Simulation summary

tetragonal ThOPo (space group P4/nmm), 2D sheet, 2 monolayers; r²SCAN+rVV10; calculated smallest valence-to-conduction band gap at the same k-point: 0.934 eV
tetragonal CuIn₃P₂S₂ (space group P4̄m2); HSE12; calculated smallest valence-to-conduction band gap at the same k-point: 1.419 eV
Ag2HgSiSeTe3 (space group Cm), (010) surface, 8.8 Å film; HSE06 hybrid DFT; calculated smallest valence-to-conduction band gap at the same k-point: 2.070 eV
InGaTe3 (space group C2), (100) surface, 6.4 Å film; r2SCAN meta-GGA; calculated smallest valence-to-conduction band gap at the same k-point: 0.776 eV
PbAt2 (space group R-3m), sheet, 1 layer; rev-vdW-DF2; calculated smallest valence-to-conduction band gap at the same k-point: 2.358 eV
tetragonal BaLuTe₂F (space group P4/mmm); TASK; calculated smallest valence-to-conduction band gap at the same k-point: 2.052 eV
monoclinic Rb₂AcYSe₄ (space group P2/m); AM05+SOC; calculated smallest valence-to-conduction band gap at the same k-point: 1.991 eV
BaMg2P2O8 (space group R-3); HSE06 hybrid DFT; calculated smallest valence-to-conduction band gap at the same k-point: 7.474 eV
orthorhombic LiSnNO (space group Pmmn); HSE06 hybrid DFT; calculated smallest valence-to-conduction band gap at the same k-point: 2.367 eV
tetragonal copper aluminum selenide (space group P4₂/m); r²SCAN+D3(BJ); calculated smallest valence-to-conduction band gap at the same k-point: 3.165 eV; vs measured: CuAlSe2 (chalcopyrite, I-42d): band gap = 2.71 eV
Y3ScGa4O12 (space group Pm); DFT-LDA; calculated smallest valence-to-conduction band gap at the same k-point: 3.954 eV
TiRhAs (space group F-43m); DFT (PBEsol); calculated smallest valence-to-conduction band gap at the same k-point: 1.756 eV
monoclinic InGaAlN₃ (space group Cm), +1.6% equibiaxial strain in (010), other strain components zero; r2SCAN meta-GGA; calculated smallest valence-to-conduction band gap at the same k-point: 1.446 eV
monoclinic AgHg₂GaSe₃S (space group Cm); TASK; calculated smallest valence-to-conduction band gap at the same k-point: 0.760 eV
Ba2BiTaO6 (space group C2/m), +1.5% uniaxial strain along [001]; CAM-B3LYP; calculated smallest valence-to-conduction band gap at the same k-point: 6.370 eV; median of the energy distribution of optical transitions: 11.45 eV; vs measured: Ba2BiTaO6 (R-3): band gap = 3.2 eV (film, 40 nm, optical absorption)
rhombohedral MgLa₂SiO₆ (space group R3̄), (0001) in-plane biaxial strain of -2.4%; HSE06 hybrid DFT; calculated smallest valence-to-conduction band gap at the same k-point: 5.434 eV; hole conductivity effective mass (directional harmonic mean): 1.688 m₀; strain energy Es: 16.53 meV/atom; mean in-plane stress (negative in compression): -10.15 GPa
monoclinic LaLu₃N₂Se₂F₂ (space group Cm); HSE06 hybrid DFT; calculated smallest valence-to-conduction band gap at the same k-point: 2.757 eV
scheelite-type lead molybdenum oxide, 12 GPa; DFT (PBEsol); calculated smallest valence-to-conduction band gap at the same k-point: 2.046 eV
CsK2At3 (space group P-3m1), (10-10) surface, 9.0 Å film; r2SCAN meta-GGA; calculated smallest valence-to-conduction band gap at the same k-point: 2.853 eV
delafossite copper(I) gallium oxide (space group R3̄m), +0.8% uniaxial strain parallel to [0001]; HSE06 hybrid DFT; calculated smallest valence-to-conduction band gap at the same k-point: 3.755 eV; vs measured: unstrained CuGaO2 (Pna21): band gap = 1.47 eV (powder, diffuse reflectance absorption edge)
Cs2SnBrCl3I2 (space group Fmm2), +2% biaxial strain in the (100) plane; DFT (PBEsol); calculated smallest valence-to-conduction band gap at the same k-point: 0.937 eV
orthorhombic Pb₃Sn₂SeTe₄ (space group Imm2); HISS; calculated smallest valence-to-conduction band gap at the same k-point: 0.644 eV
tetragonal Rb₄HfSe₄ (space group I4̄2m), (001) in-plane biaxial strain of +1.5%; DFT (PBEsol); calculated smallest valence-to-conduction band gap at the same k-point: 2.261 eV
rhombohedral YWN₃ (space group R3c); DD-r²SCANH; calculated smallest valence-to-conduction band gap at the same k-point: 2.505 eV
tetragonal Ba₂ZnF₆ (space group I4/mmm), (110) in-plane biaxial strain of -3%; HSE06 hybrid DFT; calculated smallest valence-to-conduction band gap at the same k-point: 7.961 eV; strain energy Es: 8.172 meV/atom; mean in-plane stress (negative in compression): -2.591 GPa
orthorhombic Fr₈ZrSnTe₈ (space group Amm2); HSE06 hybrid DFT; calculated smallest valence-to-conduction band gap at the same k-point: 2.256 eV
GaAl4As4Sb (space group I-4m2); HISS; calculated smallest valence-to-conduction band gap at the same k-point: 1.957 eV
KO (space group Cmce); HISS; calculated smallest valence-to-conduction band gap at the same k-point: 4.965 eV
tetragonal AgAlZrSe₄ (space group I4̄); HSE03; calculated smallest valence-to-conduction band gap at the same k-point: 2.571 eV
cubic silicon(IV) oxide (space group Ia3̄d), (111) in-plane biaxial strain of +0.75%; HSE06 hybrid DFT; calculated smallest valence-to-conduction band gap at the same k-point: 7.388 eV; vs measured: unstrained SiO2 (P42/mnm): optical gap = 8.75 eV (single crystal, 290 K, optical absorption threshold)
delafossite copper aluminum dioxide (space group R3̄m), +2% uniaxial strain parallel to [0001]; CAM-B3LYP; calculated smallest valence-to-conduction band gap at the same k-point: 7.177 eV
trigonal CaCd₅As₄ (space group P3̄m1); HSE06 hybrid DFT (remark: doubtful); calculated smallest valence-to-conduction band gap at the same k-point: 0.366 eV